First-principles data

compound & symmetry & system & method & remark & result & measured \\
\hline
orthorhombic osmium diboride & Pmmn & - & r2SCAN+SOC & The undoped crystal's own electrons and holes change the coefficient by 10 μV/K or more up to 10²¹ per cm³ at 300 K, up to 10²¹ at 600 K and up to 10²¹ at 900 K, and the second set's often at heavier doping and lower temperature too. Those values, of which some even have their sign reversed, hang on the overlap, and on giving electrons and holes the same relaxation time. r2SCAN can close a real gap. HSE06 gives these bands no gap & undoped conductivity over relaxation time (300 K) 400 ×10¹⁸ per Ω m s; undoped conductivity over relaxation time (600 K) 400 ×10¹⁸ per Ω m s; undoped conductivity over relaxation time (900 K) 400 ×10¹⁸ per Ω m s & - \\
Ho6 Mn1 Te2 & P-62m & - & r2SCAN+rVV10 & - & elastic constant (C11) 108 GPa; elastic constant (C12) 48.3 GPa; elastic constant (C13) 38.9 GPa; elastic constant (C33) 87.5 GPa; elastic constant (C44) 49.5 GPa & - \\
Ca5 In2 N4 & Cmce & - & r2SCAN & - & elastic constant (C11) 143 GPa; elastic constant (C12) 38.2 GPa; elastic constant (C13) 50.8 GPa; elastic constant (C22) 132 GPa; elastic constant (C23) 32.6 GPa; elastic constant (C33) 130 GPa & - \\
Co2Ni & I41/amd & - & r2SCAN & - & unscreened plasma energy of free electrons 6.54 eV; least unscreened plasma energy over polarisations 6.30 eV; lowest plasmon 11.85 eV; plasmonic quality −ε1/ε2 at 633 nm 0.48; sunlight absorbed by an opaque piece 29 %; daylight through a 10 nm film 21 % & - \\
As1 B1 In1 P1 & P3m1 & - & LDA & - & density of states within about 0.2 eV of the Fermi level 0.089 states/eV per atom; shear modulus (Hill average) 48.54 GPa; Young's modulus (Hill average) 123.1 GPa; elastic constant C11 139.9 GPa; elastic constant C12 51.52 GPa; elastic constant C13 46.86 GPa & - \\
N (nitrogen) & Immm & at 6 GPa & LDA & - & computed smallest direct gap 6.379 eV & N2 (Pa-3): optical gap 8.5 eV (film, 6 K, VUV absorption) \\
Pb1 Se2 Te2 Zn3 & R3m & - & LDA & doubtful: it includes the strain energy of another functional's geometry & energy of formation -0.36 eV per atom & - \\
Br4 Ga1 La1 & C2/m & - & HSE06 & - & computed band gap 3.19 eV & - \\
Co1 Pd2 Ti1 & P4/mmm & - & PBEsol & - & bulk modulus 208 GPa & - \\
Te & P41 & - & r2SCAN+D3(BJ) & - & volume 34.9 Å³ per atom & Te (P3121): volume 33.99 Å³/atom (diffraction) \\
H6 Pd1 Pt1 & R-3 & under biaxial strain of +0.8% in the (10-10) plane & PBEsol & - & lowest optical phonon at the zone centre (negative if imaginary) 103.4 cm⁻¹ & - \\
Gd2 O4 Sr1 & Pnma & - & r2SCAN (on a learned potential's structures, which DFT didn't relax again where its forces were small, with any size correction from that potential's own relaxations) & here with no correction for the supercell's size & migration barrier for O by vacancies along the easiest path 0.62 eV & - \\
Sc4Pt5In & P4/mmm & - & r2SCAN & - & absorption of a small sphere in water (400 to 700 nm) 28 μm²/μm³; absorption of a small sphere in water (700 to 1350 nm) 6.0 μm²/μm³ & - \\
P3 Zn1 & Pmmn & - & r2SCAN & - & states at the Fermi level 0.073 per eV per atom & - \\
Ga2S2Te & I41md & -3% uniaxial strain along [100] & WC & - & volume 24.9 Å³ per atom & - \\
rhombohedral cadmium chloride (0001) with a hcp erbium (10-11) overlayer & - & - & r2SCAN+rVV10 & - & shortest distance across 2.63 Å; interface dipole -0.444 eV & - \\
As1 Te3 Y3 & P6$_{3}$/m & - & r2SCAN+rVV10 & - & field gradient Vzz (Y) -2.60 ×10²¹ V/m²; field gradient's asymmetry (Y) 0.96; field gradient Vzz (As) 4.47 ×10²¹ V/m²; field gradient's asymmetry (As) 0.00; quadrupole coupling size (As) 33.6 MHz; highest NQR line (As) 16.8 MHz & - \\
Dy1 Te2 Tl1 & R-3m & - & r2SCAN+rVV10 shifted to the HSE06 gap & - & refractive index at long wavelengths 2.98; electronic permittivity 8.87; refractive index at 589 nm 3.42; birefringence at long wavelengths 0.073; birefringence at 589 nm 0.072; onset of direct absorption at 1 per μm 2.45 eV & - \\
Ag1 O4 Te1 & Cccm & - & r2SCAN shifted to the HSE06 gap & - & computed onset above band gap 0.00 eV; onset of direct absorption at 10 per μm 1.78 eV; efficiency of an ideal solar cell 0.5 μm thick by direct absorption 28.2 % & - \\
BaRe2O8·H2O & P-1 & - & r2SCAN & - & hole mass (at 10° from a) 3.1 m_e; hole mass (at 11° from the normal to the ac plane) 15 m_e & - \\
Al3 Ga2 Lu3 Ni1 & P-62m & - & r2SCAN & - & density of states within about 0.2 eV of the Fermi level 0.248 states/eV per atom & - \\
Br8 Na2 Pu1 U1 & P2/m & - & r2SCAN+U & - & nearest neighbours (Pu–Br) 2.83 Å; nearest neighbours (U–Br) 2.88 Å; nearest neighbours (Na–Br) 2.94 Å & - \\
Ag1 Ba1 Sc1 Se3 & Cmcm & absolute temperature 300 K & r2SCAN+rVV10 & - & lattice thermal conductivity within one 100 nm grain (a) 1.6 W/(m K); lattice thermal conductivity within one 100 nm grain (b) 0.82 W/(m K); lattice thermal conductivity within one 100 nm grain (c) 1.1 W/(m K) & - \\
Li1 O6 Sc2 Ta1 & R3 & under biaxial strain of +1.5% in the (0001) plane & HSE06 & - & lowest optical phonon at the zone centre (negative if imaginary) 152.5 cm⁻¹ & - \\